crystal	space group	system	experiment	method	result
Cu2BaGeS4	P3121	S monovacancy, 6c site (0.05, 0.53, 0.05), most favorable growth conditions for this defect	-	r2SCAN with HSE06 band edges	formation energy for E_F in the middle of the band gap 1.23 eV
MoHfTaS6	P3m1	-	-	r2SCAN+D3(BJ)	lowest ω_opt(Γ) (< 0 if imaginary) 18.45 1/cm
ZrYSb	I4/mmm	-	-	r2SCAN+rVV10	ρλ along the worst axis 27.3 ×10⁻¹⁶ Ω m²; transport spin polarization P_t 18 %
PdNi3Co4	Amm2	double counting: fixed, bands: r2scan, kelvin: 600	-	r2SCAN+DMFT at 600 K with a fixed double counting	smaller of the magnetic-ion shares of the valence and conduction band edge states in DMFT, taken as 0 when no gap exists or a wide band sets it 0.00 %
TaTlS3	Pnma	single point on the r2SCAN geometry	optical gap 0.78 eV (at an unstated temperature)	HSE06 with spin-orbit coupling	computed VBM–CBM gap 1.10 eV
Cu4Y3B4C3	I4/mmm	-	-	DFT-r2SCAN	bulk modulus 151 GPa
Ti2MnAg2S6	P-31m	-	-	DFT-r2SCAN	electric field gradient V_zz at Ti -0.43 ×10²¹ V/m²; η of the EFG at Ti 0.09; magnitude of the Ti quadrupole coupling constant 2.55 MHz; highest Ti NQR frequency 0.547 MHz; electric field gradient V_zz at S -2.92 ×10²¹ V/m²; η of the EFG at S 0.61
HfTiSi	P4/nmm	+0.8% uniaxial strain along [110]	-	DFT-HSE06	lowest ω_opt(Γ) (< 0 if imaginary) 108.5 1/cm
CdI2-type ZrTe2	-	-	-	r2SCAN+rVV10	distance between the nearest zirconium and tellurium atoms 2.90 Å
NbTa2Ti2B6	Cmmm	-	-	DFT-r2SCAN	optical dielectric constant (real part, 633 nm) 1.7; imaginary part of the dielectric function at 633 nm 20
C	Fd-3m	+1.2% uniaxial strain along [111]	unstrained C (Fd-3m): smallest direct gap 7.3 eV (ultraviolet reflectance with Kramers-Kronig analysis)	DFT (LDA)	computed minimum direct band gap 5.321 eV
Hg4MgS3Te2	I-4m2	-	-	PET-OMat-S (machine-learned potential)	bulk modulus 42 GPa
In3Co2La8	Pmn21	-	-	DFT-r2SCAN	magnetic moment 0.00 μB per atom
(SrxCa1−x)2CuO3 (x = 0.25)	Immm	configurationally random alloy	-	DFT-r2SCAN	mixing energy 11.6 meV/atom; interaction parameter Ω 0.186 eV per shared site; net spin moment m_s 0.00 μB per atom; D_calc 4.61 g/cm^3; relative volume deviation from Vegard's law 0.2 %
Ba6Pd2Ge	Fmmm	-	-	r2SCAN+rVV10	stiffness coefficient c11 35.7 GPa; stiffness coefficient c12 7.6 GPa; stiffness coefficient c13 16.5 GPa; stiffness coefficient c22 26.9 GPa; stiffness coefficient c23 7.8 GPa; stiffness coefficient c33 36.3 GPa
InxGa1−xAs (x = 0.8125)/AlAs1−xSbx (x = 0.3125) interface on a (001) In0.625Al0.375As substrate	-	-	-	HSE06 + SOC	conduction-band edge of AlAs0.6875Sb0.3125 above that of In0.8125Ga0.1875As 0.909 eV; valence-band edge of In0.8125Ga0.1875As above that of AlAs0.6875Sb0.3125 0.153 eV; computed energy gap of In0.8125Ga0.1875As 0.412 eV; computed energy gap of AlAs0.6875Sb0.3125 1.47 eV